{"formula": "Hf1 O4 Rb4", "sg": "#2", "xc": "HSE", "computed band gap [eV]": 4.09}
{"formula": "Ge1 In2 K2 O12 Si3", "sg": "#1", "xc": "r²SCAN", "density [g/cm³]": 4.332, "mean distance to the nearest neighbour [Å]": 1.792, "lattice constant a [Å]": 5.450, "lattice constant b [Å]": 6.880, "lattice constant c [Å]": 6.937, "mean distance from Ge to its 4 nearest neighbours [Å]": 1.753}
{"formula": "B1 S2 Tl1", "sg": "#167", "xc": "HSE", "computed least direct gap [eV]": 2.70, "computed band gap with spin-orbit coupling [eV]": 2.43}
{"formula": "Ba2 Cu1 O3", "sg": "#71", "xc": "r²SCAN", "longest distance from Cu to its first shell of neighbours [Å]": 2.059}
{"formula": "Ti3Cu4", "sg": "I4/mmm", "case": "+1% uniaxial strain along [001]", "xc": "r²SCAN", "mean transverse strain [%]": -0.345}
{"formula": "D019 Ni3Sn", "case": "+2.4% uniaxial strain along [1-100], other dimensions held", "xc": "r²SCAN", "lowest optical phonon at the zone centre (negative if imaginary) [cm⁻¹]": 95.98}
{"formula": "ordered In0.5Ga0.5N", "sg": "#26", "xc": "r2SCAN+rVV10", "shear modulus [GPa]": 77, "Young's modulus [GPa]": 201}
{"formula": "B2 O6 Sc1 Y1", "sg": "#148", "xc": "r²SCAN", "energy above hull [meV/atom]": 11, "cohesive energy [eV/atom]": 7.07, "density [g/cm³]": 3.83}
{"formula": "Ba1 Cu1 H4 K1", "sg": "#11", "xc": "r²SCAN", "hole mass (along b) [m_e]": 0.99, "hole mass (along a) [m_e]": 4.0, "hole mass (normal to the ab plane) [m_e]": 45}
{"formula": "AmSn(PO4)2", "sg": "C2/m", "xc": "r²SCAN", "site moments (Am) [μB]": 6.39}
{"formula": "Ca1 Sb4 V3(011) surface", "sg": "#69", "case": "terminated by Sb over Sb", "xc": "r²SCAN", "work function [eV]": 4.26}
{"formula": "ordered Ba0.5Ca0.5Zn5", "sg": "#47", "xc": "r²SCAN", "absorption of a small sphere in water (400 to 700 nm) [μm²/μm³]": 12, "absorption of a small sphere in water (700 to 1350 nm) [μm²/μm³]": 4.6}
{"formula": "Rb2Hg2PdCl8", "sg": "C2/m", "xc": "r2SCAN and r2SCAN+rVV10", "highest polar longitudinal frequency [cm-1]": 345}
{"formula": "Co1 Pd1 Se4", "sg": "#10", "xc": "r2SCAN+rVV10", "electrons per atom (filled shells, Co 3d)": 7.7, "band centre from the Fermi level (filled shells, Co 3d) [eV]": -1.75, "electrons per atom (filled shells, Pd 4d)": 8.7, "band centre from the Fermi level (filled shells, Pd 4d) [eV]": -3.77, "electrons per atom (filled shells, Se 4p)": 4.3, "band centre from the Fermi level (filled shells, Se 4p) [eV]": -3.44}
{"formula": "LaYS3 (lanthanum yttrium sulfide)", "sg": "#62", "xc": "r²SCAN", "rms displacement at 298 K (La, a) [Å]": 0.082, "rms displacement at 298 K (La, b) [Å]": 0.071, "rms displacement at 298 K (La, c) [Å]": 0.089, "rms displacement at 298 K (Y, a) [Å]": 0.097, "rms displacement at 298 K (Y, b) [Å]": 0.076, "rms displacement at 298 K (Y, c) [Å]": 0.083}
{"formula": "Ce1 H1 N1", "sg": "#216", "xc": "r²SCAN", "electrons per atom (filled shells, H 1s)": 1.1, "band centre from the valence band top (filled shells, H 1s) [eV]": -2.20}
{"formula": "Al1 Rh1 Ru1 Ti1", "sg": "#216", "case": "-1.2% biaxial strain in the (110) plane", "xc": "DFT-LDA", "volume [Å³/atom]": 13.2}
{"formula": "Ba3LaAl8", "sg": "R3m", "xc": "r²SCAN", "colour CIELAB (L*)": 81, "colour CIELAB (a*)": 0.00, "colour CIELAB (b*)": -1, "colour CIELAB (C*)": 1}
{"formula": "ordered In0.5Ga2.5As2", "sg": "#160", "case": "mobile electrons", "xc": "r2SCAN with spin–orbit coupling", "remark": "The undoped crystal's own electrons and holes change the coefficient by 10 μV/K or more up to 10²¹ per cm³ at 300 K, up to 10²¹ at 600 K and up to 10²¹ at 900 K, and the second set's often at heavier doping and lower temperature too. Those values hang on the overlap, and on giving electrons and holes the same relaxation time. r2SCAN can close a real gap. HSE06 gives these bands no gap", "Seebeck coefficient at 600 K (doping 1e+20 per cm³) [μV/K]": -7, "Seebeck coefficient at 600 K (doping 1e+21 per cm³) [μV/K]": -5}
{"formula": "chalcopyrite In0.5Al0.5As", "case": "Va_Al defect", "xc": "HSE", "remark": "further charges may be stable", "transition level above valence band (+1/-2) [eV]": 0.95, "transition level below conduction band (+1/-2) [eV]": 0.69, "transition level above valence band (-2/-3) [eV]": 1.17, "transition level below conduction band (-2/-3) [eV]": 0.47}
{"formula": "Heusler Co2MnSi", "xc": "r²SCAN", "permittivity at 633 nm (ε1)": 11, "permittivity at 633 nm (ε2)": 9.4}
{"formula": "Sb40Si22Se38 glass", "xc": "r2SCAN+rVV10", "remark": "a learned potential made the glass", "density [g/cm³]": 4.551, "Young's modulus [GPa]": 22.659, "mean coordination": 2.870, "mean bond length [Å]": 2.565, "formation energy [eV/atom]": -0.134}
{"formula": "C2H6Cd", "sg": "#14", "measured": "volume 11.16 Å³/atom (150 K, diffraction)", "xc": "optPBE-vdW", "volume [Å³/atom]": 11.1}
{"formula": "amorphous Si58Li28Al14 oxide", "xc": "r²SCAN", "remark": "a learned potential made the glass", "static dielectric constant": 5.529}
{"formula": "alpha-manganese sulphate", "xc": "MS2", "net magnetic moment [μB/atom]": 0.83}
{"formula": "Im-3m Nb(110) on Fd-3m ZnGa2O4(110)", "xc": "r2SCAN+rVV10", "shortest distance across [Å]": 2.09, "interface dipole [eV]": -0.0431}
{"formula": "Cs2 Ga1 I4 K1", "sg": "#10", "xc": "HSE", "computed band gap [eV]": 3.78}
{"formula": "Ba3 O5 V1", "sg": "#140", "xc": "r2SCAN+U", "shear modulus [GPa]": 35, "Young's modulus [GPa]": 92}
{"formula": "cubic strontium manganese trioxide", "xc": "r2SCAN+U and HSE06", "strongest infrared line [cm-1]": 191, "strongest infrared line's intensity [km/mol]": 6784, "total infrared intensity [km/mol]": 12494, "highest polar longitudinal frequency [cm-1]": 795}
{"formula": "Ca2 Ga12 Rh1", "sg": "#123", "xc": "r²SCAN", "states at the Fermi level per eV per atom of its element (Ca 3d)": 0.32, "states at the Fermi level per eV per atom of its element (Rh 4d)": 0.29, "states at the Fermi level per eV per atom of its element (Ga 4s)": 0.039, "states at the Fermi level per eV per atom of its element (Ga 4p)": 0.24}
{"formula": "Pd1 Rh5 Zr6", "sg": "#71", "xc": "r²SCAN", "states at the Fermi level [per eV per atom]": 0.80}
{"formula": "scheelite-type KTcO4", "sg": "I41/a", "case": "Cl on O's site", "xc": "r2SCAN with HSE06 band edges", "unpaired electrons (charge +1)": 0.00, "unpaired electrons (charge 0)": 1, "unpaired electrons (charge -1)": 0.00}